DFT results

Q: What does HISS+SOC give for the (100) facet of YNi4Sb2 (P4_2/mnm, #136) (7.4 Å slab)?
A: The WF is 4.84 eV.

Task: estimate the DFT (r2SCAN) result for cooperite (PtS) (temperature: 600 K).
Answer: median mean free path of heat carriers 79 nm, κ-weighted median phonon speed 2.5 km s⁻¹ and median phonon scattering time for heat-carrying modes 30 ps

Q: What does hybrid DFT (HSE06) give for MoRh3Al2 (P4/mmm) (-1.5% uniaxial strain along [001])?
A: The calculated VBM–CBM gap is 0.00 eV.

Task: estimate the DFT (r2SCAN) result for MgPd5P2 (Immm).
Answer: single-crystal elastic constant C11 149 GPa, single-crystal elastic constant C12 106 GPa, single-crystal elastic constant C13 110 GPa, single-crystal elastic constant C22 146 GPa, single-crystal elastic constant C23 123 GPa and single-crystal elastic constant C33 184 GPa

Q: What does SevenNet-l3i5 (machine-learned potential) give for Hf2GeN (P6_3/mmc, #194) (-2.4% equibiaxial strain in (0001))?
A: The volume per atom is 14.8 Å^3/atom.

Task: estimate the a dielectric-dependent hybrid with spin–orbit coupling result for the interface of KTaO3 with SrSnO3, (001) orientation, at the in-plane lattice constant of SrSnO3.
Answer: barrier height for holes going from KTaO3 to SrSnO3 0.499 eV, calculated bandgap of KTaO3 3.658 eV and calculated bandgap of SrSnO3 4.281 eV

Q: What does hybrid DFT (HSE06) give for the (101) facet of Cu4TiTe4 (I-42m, #121) (outermost layer half a plane of Cu, subsurface Te, from the bulk band edges)?
A: The surface electron affinity χ is 3.53 eV.

Q: What does DFT (r2SCAN) give for rutile TaO2 (P42/mnm)?
A: The volume per atom is 11.7 Å^3/atom.
Experiment gives TaO2 (I41/a) a volume of 11.31 Å³/atom (diffraction).

Task: estimate the DFT (r2SCAN) result for BiIn2IrO8 (Cmmm) (remark: without LO-TO splitting).
Answer: highest Γ-point phonon frequency 750 cm^-1

Q: What does DFT (r2SCAN) give for beta-W-type Nb3In?
A: The reflectance at a wavelength of 450 nm is 58 %, the reflectance at a wavelength of 550 nm is 57 %, the reflectance at a wavelength of 633 nm is 63 % and the reflectance at a wavelength of 650 nm is 63 %.

Task: estimate the DFT (r2SCAN) result for amorphous NiPd (atomic ratio Ni:Pd = 70:30) (remark: a learned potential made the glass; some cells are partly ordered).
Answer: harmonic vibrational heat capacity per unit mass at 100 K 0.208 J g⁻¹ K⁻¹, harmonic vibrational heat capacity per unit mass at 150 K 0.267 J g⁻¹ K⁻¹, harmonic vibrational heat capacity per unit mass at 200 K 0.295 J g⁻¹ K⁻¹, harmonic vibrational heat capacity per unit mass at 250 K 0.311 J g⁻¹ K⁻¹, harmonic vibrational heat capacity per unit mass at 300 K 0.320 J g⁻¹ K⁻¹ and harmonic vibrational heat capacity per unit mass at 400 K 0.329 J g⁻¹ K⁻¹

Task: estimate the DFT (r2SCAN) result for TlBa2NbO6 (C2/m, #12).
Answer: mass density 7.41 g/cm3, energy above the lowest-energy combination of other phases -28 meV/atom and cohesive energy 5.57 eV per atom

Task: estimate the DFT (r2SCAN) result for La4SnCBi (Cmcm, #63).
Answer: total magnetic moment per atom 0.07 μ_B/atom

Task: estimate the DFT (r2SCAN) result for ScTiAu4 (P4/mmm, #123).
Answer: largest on-site spin moment (sphere-integrated) 0.52 μB

Task: estimate the DFT (r2SCAN) result for LaPdPt (Cmcm, #63).
Answer: plasma frequency ωp 3.80 eV, r.m.s. Fermi speed 6.10 ×10⁵ m/s, ρ0λ product 22.1 ×10⁻¹⁶ Ω m², minimum plasma frequency 2.85 eV, largest principal plasma frequency 4.63 eV and resistivity–mean free path product along the best axis 15.6 ×10⁻¹⁶ Ω m²

Q: What does DFT (r2SCAN) give for Ti2Mn2IrPtAl2 (P-4m2, #115)?
A: The largest on-site spin moment (sphere-integrated) is 3.61 μB.

Task: estimate the hybrid DFT (HSE06) result for the Zn 2p3/2 level in inverse spinel Zn2SnO4 (P4_122, #91).
Answer: core-level binding energy referenced to the VBM 1016.15 eV

Task: estimate the r2SCAN and HSE06 result for LiGdP4O12 (C2/c, #15).
Answer: ion-clamped dielectric constant 2.56, phonon contribution to the static permittivity 3.66, index of refraction (n) 1.60, optical anisotropy Δn 0.016, reflectance R (hν < Eg) 0.053 and electronic part of the polarisability (αel) 18.3 Å³ per formula unit

Task: estimate the DFT (r2SCAN) result for La2RuAgN (P4/mmm, #123).
Answer: σ_abs/V for a small spherical nanoparticle in water at λ = 400–700 nm 24 μm²/μm³ and σ_abs/V for a small spherical nanoparticle in water at λ = 700–1350 nm 5.7 μm²/μm³

Q: What does DFT (r2SCAN) give for double perovskite Sr2ScReO6?
A: The mh* (3° from a) is 2.9 m₀, the hole effective mass along the b axis is 4.4 m₀ and the mh at 3° to the (001) plane normal is 39 m₀.

Q: What does DFT (r2SCAN) give for Fr2MgH4 (I4/mmm, #139)?
A: The E_form is -0.27 eV per atom.

Q: What does r2SCAN with HSE06 band edges give for the point defect F_{S} in Cu3PSe3S (Cm, #8) (growth conditions most conducive to defect formation)?
A: The formation energy (charge -1, Fermi level at VBM) is 1.95 eV.

Task: estimate the r2SCAN+rVV10 result for the (101) surface of ZrS3 (P21/m) (ending in S over ZrS, S and S, from the bulk band edges).
Answer: surface ionization potential 6.00 eV

Task: estimate the r2SCAN+rVV10 with HSE06 band edges result for the point defect V_{O} in C16H12N2O8 (P-1, #2) (atomic position 2i: 0.31, 0.17, 0.72) (remark: Its formation energy is below zero at every Fermi level, so either the crystal takes up this defect in bulk, or a competing phase that would limit it isn't listed).
Answer: number of unpaired electrons in the +1 charge state 1 and number of unpaired electrons in the 0 charge state 0.00

Q: What does hybrid DFT (HSE06) give for AgIn2AlF6 (Fm-3m)?
A: The calculated VBM–CBM gap is 3.91 eV.

Task: estimate the DFT (r2SCAN) result for Cd3ZnO4 (Pmn2_1, #31).
Answer: E_form -1.29 eV per atom

Task: estimate the r2SCAN+rVV10 result for Fr2NbNiS4 (Fddd, #70).
Answer: total magnetic moment per atom 0.00 μ_B/atom

Task: estimate the r2SCAN+rVV10 result for Cs3Sc3PaSe8 (R-3m).
Answer: total magnetic moment per atom 0.00 μ_B/atom

Task: estimate the hybrid DFT (HSE06) result for Ba3Pd3Zn3GaSi2 (Cm, #8).
Answer: calculated VBM–CBM gap 0.00 eV

Task: estimate the DFT (r2SCAN) result for Y12Ni5Sn (Immm, #71).
Answer: N(EF) including spin-orbit coupling 0.89 per eV per atom

Q: What does DFT-PBEsol give for LiAg3ZrSe4 (P-43m)?
A: The bulk modulus B is 35 GPa.

Q: What does DFT (r2SCAN) give for the (010) facet of Bi2Te2O7 (C2/m, #12) (outermost layer Bi, subsurface 2 O)?
A: The specific surface energy is 0.39 J m⁻².